Simulation summary

Compound  Symmetry  Case  Method  Average volume per atom [Å^3/atom]  experiment
UZr2F11  Ibam, no. 72  -  r²SCAN+U  15.7  -
LiCaLuF6  P3, no. 143  under uniaxial strain of -0.8% in the [1-100] direction  MACE-MPA-0 (machine-learned potential)  11.5  -
CuFeBr2I2  P1  +1% biaxial strain in the (001) plane  HSE06  37.3  -
YPtGa5  P4/mmm, no. 123  -  r2SCAN  18.4  -
pseudowollastonite-type SrSiO3  -  -  PBE0  14.9  volume = 14.87 Å³/atom (293 K, diffraction)
Na2CePuBr8  P2/m, no. 10  -  r²SCAN+U  34.7  -
Nb4CrC4  I4/m, no. 87  -  PBEsol  11.4  -
L12 TiIr3  Pm-3m  -  HSE06  14.1  volume = 14.36 Å³/atom (diffraction)
ZrTi3Ni4In2Sb2  C2, no. 5  -  r2SCAN  17.6  -
Pd4Pt5Zn4  I4/m, no. 87  -  r2SCAN  14.6  -
MgZnCd2Te4  Pm, no. 6  -  r2SCAN  33.1  -
YScAu4Al2  R-3m, no. 166  -  r2SCAN  18.8  -